DFT (PBEsol) predicts that In3AlP3Sb (Pmm2, orthorhombic) (+3% biaxial strain in the (100) plane) has a volume of 27.2 Å3/atom.
DFT (LDA) gives PtVGeSi (P4mm, tetragonal) a volume of 14.1 Å3/atom.
DFT (r2SCAN) predicts that K5AgO2Te (P4/mmm, tetragonal) has a volume of 29.9 Å3/atom.
DFT (r2SCAN) predicts that KTlOs2O8 (C2/m, monoclinic) has a volume of 22.3 Å3/atom.
DFT (r2SCAN) predicts that Zr3Si3N8 (R3, rhombohedral) has a volume of 11.8 Å3/atom.
PET-OMat-S+D3(BJ) (machine-learned potential) predicts that Zr2Hf2S7Se (Cm, monoclinic) has a volume of 22.6 Å3/atom.
r2SCAN+U predicts that LiNd3CuTi(SO4)4(TeO3)4 (P1, triclinic) has a volume of 13.8 Å3/atom.
DFT (r2SCAN) predicts that Sc2Ir12Si7 (P-6, hexagonal) has a volume of 14.6 Å3/atom.
In the lab, K2MoI4O14 (C2/c) shows a volume of 16.26 Å³/atom (293 K, diffraction). DFT (r2SCAN) predicts that K2MoI4O14 (C2/c) has a volume of 16.3 Å3/atom.
DFT (r2SCAN) gives PuAlB4 (Pbam, orthorhombic) a volume of 10.2 Å3/atom.
PET-MAD-S 1.6 (machine-learned potential) predicts that Ir8Ni3 (C2/m) (at 2.5 GPa) has a volume of 13.2 Å3/atom.
r2SCAN+rVV10 predicts that Bi2MgSe4 (R-3m, rhombohedral) has a volume of 26.7 Å3/atom.
DFT (r2SCAN) predicts that CuAuZn3 (Cmcm, orthorhombic) has a volume of 14.1 Å3/atom.
DFT (PBEsol) gives Fe3Ir13 (Amm2, orthorhombic) a volume of 13.5 Å3/atom.
DFT (r2SCAN) gives Ca7Al4Ge6 (Amm2, orthorhombic) a volume of 24.2 Å3/atom.
DFT (PBEsol) gives LiIr2AgO6 (R3, rhombohedral) (-1% uniaxial strain along [11-20]) a volume of 10.5 Å3/atom.